Co21Re2B6 (Fm-3m, Z = 4, diffraction) was studied experimentally, and its unit cell volume equals 1160 Å³. CdCrF6 (R-3, hexagonal axes, 24 atoms per cell) was studied experimentally, and its unit cell volume equals 322 Å³. MoS2 (2H, P63/mmc, Z = 2) was studied experimentally, and its unit cell volume equals 106 Å³. As measured, Ce2O2S (La2O3 type, P-3m1, 5 atoms per cell) is found to have a unit cell volume of 95 Å³. C5H6O2N3Cl (P-1, 34 atoms per cell, 100 K, diffraction) was studied experimentally, and its unit cell volume equals 355 Å³. As measured, UIrGe (orthorhombic TiNiSi-type, Pnma, 12 atoms per cell, diffraction) is found to have a unit cell volume of 224 Å³. As measured, NdB4 (P4/mbm, Z = 4) is found to have a unit cell volume of 214 Å³. NaNd2OsO6 (P21/c, Z = 2, 294 K, diffraction) was studied experimentally, and its unit cell volume equals 259 Å³. As measured, ZrHg3 (L1_2, Pm-3m, 4 atoms per cell) is found to have a unit cell volume of 83 Å³. As measured, NpSi2Au2 (I4/mmm, Z = 2, diffraction) is found to have a unit cell volume of 184 Å³. Mn3Nb2ZnO9 (P3c1, 30 atoms per cell, diffraction) was studied experimentally, and its unit cell volume equals 348 Å³. HoHO (F-43m, Z = 4, powder diffraction) was studied experimentally, and its unit cell volume equals 147 Å³. Li (Im-3m, 2 atoms per cell) was studied experimentally, and its unit cell volume equals 42 Å³. As measured, Ca2Ta2O6F (Fd-3m, Z = 8, diffraction) is found to have a unit cell volume of 1130 Å³. NiP2H14O12 (P21/c, 58 atoms per cell, 223 K, diffraction) was studied experimentally, and its unit cell volume equals 532 Å³. FeTiO3 (R3c, hexagonal axes, 30 atoms per cell, powder diffraction) was studied experimentally, and its unit cell volume equals 313 Å³. CaLi2Pb (Fm-3m, Z = 4, single crystal, X-ray diffraction) was studied experimentally, and its unit cell volume equals 341 Å³. KN3 (I4/mcm, 16 atoms per cell) was studied experimentally, and its unit cell volume equals 264 Å³. Ca3Sc2Ge3O12 (garnet, Ia-3d, 160 atoms per cell, X-ray diffraction) was studied experimentally, and its unit cell volume equals 1960 Å³. As measured, K3N (P63/mcm, Z = 2, diffraction) is found to have a unit cell volume of 400 Å³. Pu2C3 (cubic, I-43d, 40 atoms per cell, carbon-rich) was studied experimentally, and its unit cell volume equals 536 Å³. BaMgF4 (Cmc21, 24 atoms per cell, 200 K, diffraction) was studied experimentally, and its unit cell volume equals 348 Å³. NdMg2 (Fd-3m, 24 atoms per cell, 4 K, neutron powder diffraction) was studied experimentally, and its unit cell volume equals 650 Å³. As measured, ThMn2 (P63/mmc, Z = 4, X-ray precession and powder diffraction) is found to have a unit cell volume of 233 Å³.